DFT results

## YBa in #194
r2SCAN+SOC results
atomic volume: 42.8 A^3/atom

## ditantalum pentoxide in #12, uniaxial strain ε = +2.4% along [100]
r²SCAN results
atomic volume: 17.9 A^3/atom
measured: unstrained Ta2O5 (Pmmm): volume 12.73 Å³/atom (diffraction)